Simulation summary

Within DFT-HSE06, beta-TeO2 (Pbca) is found to have a calculated minimum direct band gap of 3.29 eV, a calculated band gap with SOC of 3.21 eV and a calculated lowest direct energy gap with spin–orbit effects of 3.21 eV. Experimentally, it has an optical gap of 3.7 eV (optical absorption). Within GAM, gallium(III) sulfide (I4_1md) is found to have an average high-frequency dielectric constant of 4.587, an orientationally averaged refractive index in the long-wavelength limit of 2.142 and a double refraction (n_e − n_o) of -0.040. In the lab, Ga2S3 (β, monoclinic, Cc) shows a size of the birefringence of 0.0239 (single crystal). In the lab, Ga2S3 (γ, F-43m) shows an electronic permittivity of 5.8 (298 K, infrared reflectivity). Within r²SCAN+rVV10, a-Si0.63Ca0.37O0.81N0.54 (remark: a learned potential made the glass; this method failed its lab check; its conductivities tend to be low) is found to have a harmonic (Allen-Feldman) thermal conductivity at 600 K of 1.07 W m⁻¹ K⁻¹. IrSbS3 (Pnma) (temperature: 600, bands: hse06, carriers: electrons, doping: 19) was studied in r²SCAN's bands fitted to HSE06's (with spin-orbit coupling), where its electronic band gap used (HSE06 hybrid functional, spin-orbit effects included) equals 1.11 eV. Li3Cd2AuO6 (lithium cadmium gold oxide) (C2/m) was studied in DFT-r2SCAN, where its electron effective mass at 8° from [101] equals 0.60 mₑ, its electron effective mass along the b axis equals 1.2 mₑ and its electron effective mass at 5° from [10−1] equals 3.9 mₑ. Within DFT-r2SCAN, intermetallic LaSc7 (Fm-3m) is found to have a total magnetic moment per atom of 0.00 μ_B/atom. Negative charge carriers (e⁻) in Ca2(BO3)Cl (P2_1/c) was studied in r²SCAN + spin-orbit coupling, where its thermopower S with 1e+18 carriers/cm³ at 900 K equals -558 μV/K, its thermopower S with 1e+19 carriers/cm³ at 900 K equals -361 μV/K, its thermopower S with 1e+20 carriers/cm³ at 900 K equals -179 μV/K and its thermopower S with 1e+21 carriers/cm³ at 900 K equals -83 μV/K. Within EAM (force field), the intermetallic Ag9Cu(110) surface (P4/m) (thickness t = 9.0 Å) is found to have a γ_surf of 1.08 J/m^2. ZrTaV2Ge2 (zirconium tantalum vanadium germanide) (P4mm) was studied in DFT-r2SCAN (remark: metallic, and in good metals electrons carry most of the heat), where its electronic thermal conductivity from the Wiedemann–Franz law at 300 K equals 27 W m⁻¹ K⁻¹, its B/G equals 2.35, its longitudinal elastic wave velocity (v_l) equals 5.35 km s⁻¹, its transverse speed of sound equals 2.79 km s⁻¹, its v_m equals 3.12 km s⁻¹, its Θ_D equals 369 K and its minimum lattice contribution to the thermal conductivity equals 0.96 W m⁻¹ K⁻¹. Mg6SiO8 (Fm-3m) was studied in DFT-r2SCAN, where its phonon cutoff frequency equals 806 cm^-1, its highest zone-center longitudinal optical phonon frequency equals 806 cm^-1, its phonon band center equals 437 cm^-1, its Debye temperature from the mean phonon frequency equals 838 K, its largest gap in the phonon spectrum equals 0 cm^-1 and its zero-point energy equals 81.3 meV per atom. Within DFT-r2SCAN, silver aluminium sulfide (Pna2_1) is found to have a largest component of the Pockels tensor of 1.63 pm/V, a max. electro-optic FOM (n³r) of 20.0 pm/V and a largest n³r divided by the dielectric constant along the field of 2.60 pm/V. C2H3ON5 (P21/m) was studied in r²SCAN+rVV10 shifted to the HSE06 gap, where its index of refraction for b-polarized light (589 nm) equals 1.48, its refractive index n in the crystallographic c direction at λ = 589 nm equals 1.85 and its refractive index n at 589 nm for polarisation normal to (100) equals 1.91. Se on N's site in amorphous Si3N4 was studied in DFT-HSE06 (remark: this method missed its lab check in oxides; a learned potential made the glass; only 3 of 6 sites gave a value), where its standard deviation of the site distribution of vertical levels for the +1 to 0 transition, referenced to the valence band top equals 0.45 eV. Within r²SCAN+rVV10, Ce2SnAt2 (R-3m) is found to have a V/N of 40.5 Å3/atom. tin disulfide (Fd-3m) was studied in GLLB-SC, where its directionally averaged hole effective mass (harmonic mean) equals 0.938 mₑ. Sr2OsO6 (strontium osmium oxide) (P2_1/c) was studied in DFT-HSE06, where its calculated minimum direct band gap equals 2.41 eV, its calculated band gap with SOC equals 2.29 eV and its calculated lowest direct energy gap with spin–orbit effects equals 2.32 eV.